Simulation summary

Task: estimate the r2SCAN+rVV10 result for Rh(001)/B2O3(01−11) (trigonal boria type).
Answer: interfacial distance 2.06 angstrom

Task: estimate the r2SCAN with HSE06 band edges result for Li on Sn's site in Li2CdSnS4 (space group Pmn21) (in the growth that favours it most).
Answer: defect formation energy at the valence band maximum (q = -3) 9.19 eV

Q: What does r2SCAN meta-GGA give for cubic CdSe (space group F-43m, no. 216)?
A: The volume is 28.8 Å^3/atom.
In experiments on CdSe (P63mc), the volume is 28.05 Å³/atom (diffraction).

Task: estimate the DFT (PBEsol) result for Cs2SrRuO6 (space group Fm-3m).
Answer: Poisson's ratio νH in the Hill approximation 0.282, polycrystalline longitudinal sound velocity 4.779 km/s, transverse elastic wave velocity in the polycrystal 2.635 km/s and Debye temperature from elastic constants 344.7 K

Q: What does r2SCAN+U+rVV10 give for In4VCl6 (indium vanadium chloride) (space group P4/mnc, no. 128)?
A: The largest spin magnetic moment in an atom-centered sphere is 2.48 Bohr magnetons, the avg. spin splitting (VBM − 1 eV to VBM) is 0.014 eV, the mean spin-splitting energy over the first 1 eV of the unoccupied bands is 0.011 eV and the energy of the lowest competing magnetic order relative to the lowest altermagnetic order is 0.2 meV per magnetic atom.

Task: estimate the HSE06 hybrid DFT result for RbKAuAs (rubidium potassium gold arsenide) (space group P2_1/m, no. 11).
Answer: computed energy gap 1.57 eV

Task: estimate the HSE06 hybrid DFT result for AgCrSnS3 (silver chromium tin sulfide) (space group Cmcm, no. 63).
Answer: high-frequency dielectric constant ε∞ 9.61, refraction index 3.10, birefringence magnitude 0.260, reflectance R (hν < Eg) 0.262 and electronic dipole polarizability 22.4 Å³ per formula unit

Task: estimate the r2SCAN meta-GGA result for Ir5In6 intermetallic (space group Immm, no. 71).
Answer: (ρλ)_max (worst transport axis) 35.2 ×10⁻¹⁶ Ω m²

Q: What does LAK give for L12 Mn3Ge (space group Pm-3m)?
A: The density of states N(E) averaged over approximately EF ± 0.2 eV is 1.014 states/eV per atom, the ⟨vF⟩ is 3.610 10⁵ m/s, the spin polarization near the Fermi level is -63.92 % and the highest spin moment of any atom is 3.905 Bohr magnetons.
When it is measured, the ordered moment is 0.87 μB (powder, for Mn, saturation magnetisation per Mn).

Task: estimate the WC result for BeNa2SiSe4 (space group I-4, no. 82).
Answer: computed energy gap 2.57 eV

Task: estimate the r2SCAN meta-GGA result for Sn-119 Moessbauer spectrometry of La2Au4SnSb (lanthanum gold tin antimonide) (space group P-3m1, no. 164).
Answer: Sn Mössbauer isomer shift with respect to CaSnO3 or SnO2 1.90 mm/s, quadrupole splitting (QS) at the Sn site 0.81 mm/s, electric field gradient Vzz at Sn -9.72 ×10²¹ V/m² and Sn quadrupolar asymmetry parameter ηQ 0.00

Task: estimate the HSE06 + spin-orbit coupling result for orthorhombic Bi2Se3 (space group Pnma).
Answer: undoped electrical conductivity over relaxation time along the a axis at 600 K 0.00043 ×10¹⁸ per Ω m s, undoped electrical conductivity over relaxation time along the a axis at 900 K 0.016 ×10¹⁸ per Ω m s, σb/τ (undoped, 600 K) 0.00087 ×10¹⁸ per Ω m s, σb/τ (undoped, 900 K) 0.036 ×10¹⁸ per Ω m s, intrinsic c-axis conductivity per unit relaxation time (σc/τ) at T = 600 K 0.00084 ×10¹⁸ per Ω m s and intrinsic c-axis conductivity per unit relaxation time (σc/τ) at T = 900 K 0.031 ×10¹⁸ per Ω m s

Q: What does r2SCAN+rVV10 give for CsRbTe5 (space group Cm)?
A: The formation energy relative to the convex hull is 4 meV atom⁻¹, the cohesive energy is 2.68 eV/atom, the mass density is 5.03 g/cc and the E_form (SOC) is -0.657 eV/atom.

Q: What does r2SCAN+rVV10 give for SrSe3 (strontium selenide) (space group P2_1, no. 4)?
A: The formation energy relative to the convex hull is 91 meV atom⁻¹, the cohesive energy is 3.62 eV/atom and the mass density is 4.72 g/cc.

Q: What does r2SCAN meta-GGA give for a randomly mixed alloy of Nb1.5Bi0.5O5 (space group C2/c, no. 15)?
A: The average Nb–O bond length is 2.01 angstrom and the average Bi–O bond length is 2.10 angstrom.

Task: estimate the r2SCAN+rVV10 result for zinc-blende ZnTe(100) on a tetragonal Ba4Sb2O(001) substrate.
Answer: interface separation energy 0.786 J m⁻², minimum interfacial distance 2.59 angstrom and interface dipole Δ 1.19 eV

Q: What does r2SCAN+rVV10 give for As4S5 (space group P2_1/m, no. 11)?
A: The shortest As–S distance is 2.25 angstrom.

Q: What does r2SCAN meta-GGA give for the (110) face of Nb2W3Mo6 intermetallic (space group C2/m, no. 12) (8.8-Å-thick slab)?
A: The workfunction is 4.31 eV.

Q: What does r2SCAN+SOC give for body-centered tetragonal In?
A: The density of states N(E) averaged over approximately EF ± 0.2 eV is 0.401 states/eV per atom, the ⟨vF⟩ is 16.05 10⁵ m/s, the free-carrier plasma energy averaged over all directions is 10.52 eV, the ab-plane unscreened plasma frequency is 10.33 eV, the c-axis Drude plasma frequency is 10.88 eV and the direction-averaged ρλ is 7.567 10⁻¹⁶ Ω m².
Measurements on it find a plasma energy of 10.9 eV (unrestricted Drude plus two-Lorentz fit).

Task: estimate the vdW-DF-cx result for zincblende MgS.
Answer: unit-cell edge length a 5.673 angstrom
In experiments on it, a = 5.62 Å (zincblende).

Q: What does r2SCAN meta-GGA give for Cs2AlTe3O12 (space group R-3m)?
A: The Te 5p orbital occupancy per atom is 1.3, the centroid of the occupied Te 5p PDOS (EF = 0) is -5.79 eV, the O 2p orbital occupancy per atom is 5.0 and the centroid of the occupied O 2p PDOS (EF = 0) is -2.46 eV.

Task: estimate the r2SCAN with the gap of HSE06, with independent particles result for GaAl4Sb4As (space group I-4, no. 82).
Answer: maximum principal index of refraction at λ = 1310 nm 3.30

Q: What does r2SCAN+rVV10 give for Zn4BeS5 (zinc beryllium sulfide) (space group I-4, no. 82)?
A: The magnetization M is 0.00 μB/atom.

Task: estimate the r2SCAN meta-GGA result for Li3PdIn2O6 (lithium palladium indium oxide) (space group C2/m, no. 12).
Answer: volume 10.5 Å^3/atom

Task: estimate the HSE06 hybrid DFT result for W3S8O (space group Cmmm, no. 65) (pressurized to 6 GPa).
Answer: frequency of the lowest Γ-point optical mode (negative values denote imaginary frequencies) -499.4 cm-1

Task: estimate the HSE06 hybrid DFT result for Ca2S3O3 (space group C2, no. 5).
Answer: average electron effective mass 0.74 m_0

Q: What does r2SCAN+rVV10 give for InCSO3F3 (space group P-1, no. 2)?
A: The mean atoms-in-molecules (AIM) charge on In is 0.92 e, the mean atoms-in-molecules (AIM) charge on C is 1.86 e, the mean atoms-in-molecules (AIM) charge on S is 3.45 e, the mean atoms-in-molecules (AIM) charge on O is -1.40 e and the mean atoms-in-molecules (AIM) charge on F is -0.67 e.

Q: What does PBEsol+D3 give for Mg4SeTe3 (space group Pm, no. 6)?
A: The computed minimum direct band gap is 2.182 eV.

Task: estimate the r2SCAN+rVV10 result for cubic PbSe(100) on a monoclinic B4C(010) substrate.
Answer: minimum interfacial distance 2.01 angstrom

Task: estimate the r2SCAN meta-GGA result for the (210) surface of ThP2O7 (space group Pa-3) (ending in half a plane of ThO over O).
Answer: γ_surf 0.99 J m⁻²

Task: estimate the r2SCAN meta-GGA result for half-Heusler HfRhSb (remark: signs depend on the cell's orientation).
Answer: EO coefficient r41 0.30 pm/V

Task: estimate the r2SCAN+rVV10 result for NiIrSe4 (nickel iridium selenide) (space group C2/m, no. 12).
Answer: (ρλ)_max (worst transport axis) 37.6 ×10⁻¹⁶ Ω m²